DFT results

According to r2SCAN, cubic GdB2 (gadolinium boride) in Fd-3m has a magnetic moment of 2.38 μB per atom.
At the LDA level, Heusler ScCu2In in Fm-3m shows a volume of 15.1 Å³ per atom. As measured, it has a volume of 16.09 Å³/atom (diffraction).
According to PBEsol, TiHfSiGe in Cmm2 has a formation energy of -0.54 eV per atom.
According to HSE06@PBE, wurtzite BeO (+3% uniaxial deformation along [11-20], cell otherwise fixed) has a computed band gap of 9.13 eV. In the lab, unstrained BeO (wurtzite, P63mc) shows a band gap of 10.6 eV.
At the LDA level, trigonal ordered HgS0.5Se0.5 in P3m1 shows a volume of 26.3 Å³ per atom.
At the rev-vdW-DF2 level, monoclinic TlCl3 (thallium chloride) in C2/m shows a magnetic moment of 0.00 μB per atom.
At the r2SCAN level, gamma-UNa2F6 shows a computed band gap of 1.20 eV.
According to PBEsol, hexagonal Au2PdSn intermetallic in P-6m2 (remark: doubtful: the cell is unstable against strain in DFT) has an elastic constant C11 of 102.4 GPa, an elastic constant C12 of 126.7 GPa, an elastic constant C13 of 107.9 GPa, an elastic constant C33 of 156.1 GPa and an elastic constant C44 of 31.80 GPa.